AM05 run on Zn2NbTi (P4/mmm) finished: volume = 15 Å³/atom
r2SCAN run on perovskite InGdO3 finished: volume = 13 Å³/atom; vs measured: InGdO3 (P63cm): volume = 14.27 Å³/atom (273 K, diffraction)
r2SCAN run on Al4RhRu3 (I4/mmm) finished: volume = 13 Å³/atom
optB86b-vdW run on 1T-TiS2 finished: volume = 19 Å³/atom; vs measured: volume = 18.96 Å³/atom (diffraction)
MACE-MPA-0 (machine-learned potential) run on Al2Cu3CoHf2 (P3m1) finished: volume = 15 Å³/atom
r2SCAN run on Mg2Zn3S2Te3 (R3m), -3% uniaxial strain along [1-100] finished: volume = 26 Å³/atom
r2SCAN+rVV10 run on Cs3TlCe2Se6 (C2/m) finished: volume = 35 Å³/atom
r2SCAN run on Pd3Cu2Se4 (P21) finished: volume = 19 Å³/atom
r2SCAN run on Hf2Y3Ge3 (P63/mcm) finished: volume = 22 Å³/atom
r2SCAN+U run on Pu3CrTl2O12 (C2/m) finished: volume = 15 Å³/atom
r2SCAN+rVV10 run on MgSb2I2 (R-3m) finished: volume = 35 Å³/atom
r2SCAN run on Fe2As2TeSe (P-1) finished: volume = 17 Å³/atom
r2SCAN run on InPtNiSc (F-43m) finished: volume = 16 Å³/atom
Stillinger-Weber (force field) run on HgCd3STe3 (P3m1), ε_[11-20] = -0.5%, uniaxial finished: volume = 31 Å³/atom
r2SCAN run on HfZr3N (Pmn21) finished: volume = 19 Å³/atom
PBEsol run on NbTa3Zn2N8 (R-3m) finished: volume = 12 Å³/atom
PET-OMAD-S+D3(BJ) (machine-learned potential) run on MgZnS2 (Pmc21), -3.6% uniaxial strain along [010] finished: volume = 20 Å³/atom
PET-OMat-S (machine-learned potential) run on MnCo (P4/mmm) (remark: doubtful: it relaxed to a cell whose proportions differ from the given one's by over 8%) finished: volume = 11 Å³/atom
HSE06 run on MnRh2Pb4 (P4/mmm) (remark: not the ground state) finished: volume = 22 Å³/atom
LDA run on SbGa2NAs2 (Imm2) finished: volume = 20 Å³/atom
r2SCAN run on Zn3Rh4Nb2 (C2/m) finished: volume = 14 Å³/atom
r2SCAN run on GaZnSc4 (C2/m) finished: volume = 21 Å³/atom
r2SCAN+rVV10 run on BaVP (P4/nmm) finished: volume = 27 Å³/atom
r2SCAN run on ThFe2Si2 (I4/mmm), no spin finished: volume = 16 Å³/atom